We ran r²SCAN with HSE06 band edges on Co on Al's site in 4H-AlN (P63mc) (site 2b at 1/3 2/3 0.25, in the growth that favours it most) and found that its formation energy with Fermi level in mid gap is 2.48 eV.
When Ta4ON (I-4m2) is calculated with DFT (PBEsol), the phonon-limited resistivity at 300 K is 22.4 μΩ cm.
When ZrCuSn (P63/mmc) is calculated with r2SCAN meta-GGA, the colour CIELAB (L*) is 74, the colour CIELAB (a*) is 0.00, the colour CIELAB (b*) is 3 and the colour CIELAB (C*) is 3.
When LiPtIn2 (Fm-3m) is calculated with r2SCAN meta-GGA, the wavelength (dip in reflectance) is 620 nm and the reflectance (dip in reflectance) is 37 %.
We ran r²SCAN shifted to the HSE06 gap on Na3Ca3GaP4 (P63mc) and found that its refractive index at 589 nm (across c) is 2.93 and its refractive index at 589 nm (along c) is 2.97.
When Tl2Au4S3 (Pmmn) is calculated with r2SCAN meta-GGA, the strongest infrared line is 308 cm-1, the strongest infrared line's intensity is 310 km/mol, the total infrared intensity is 958 km/mol and the highest polar longitudinal frequency is 364 cm-1.
We ran PBEsol+DMFT on ZrTa2Fe3 (P4/mmm) and found that its largest lasting moment of a d shell in the paramagnet is 0.698 μB, its largest instantaneous moment of a d shell is 1.827 μB and its mass enhancement of the quasiparticles is 1.935.
We ran r²SCAN+rVV10 on Na5OI2Br (Immm) and found that its mean electron effective mass is 0.34 m_e.
When CaTeO3 (P21/c) is calculated with MACE-MPA-0 (machine-learned potential), the volume is 16.2 Å³/atom. As measured, CaTeO3 (P-1) has a volume of 16.44 Å³/atom (250 K, diffraction).
When Au(001) on WO3(010) (monoclinic tungsten trioxide structure) is calculated with r²SCAN+rVV10 (remark: this method failed a lab check: a work of adhesion's change between two substrates), the work of separation is 0.46 J/m², the work of adhesion (at most twice the metal's surface energy) is 0.46 J/m² and the contact angle is 132 degrees.
When CsSmO2 (P63/mmc) is calculated with r2SCAN meta-GGA, the shear modulus is 39.7 GPa, the Young's modulus is 102 GPa, the Poisson ratio is 0.29, the density is 6.70 g/cm³, the hydrostatic bulk modulus is 79.5 GPa and the universal anisotropy index is 1.6.
When the Fm-3m RbF(100)/Amm2 BaTiO3(100) interface is calculated with r²SCAN+rVV10 with HSE06 band edges, the valence offset (film less substrate) is -2.55 eV and the conduction offset (film less substrate) is 1.68 eV.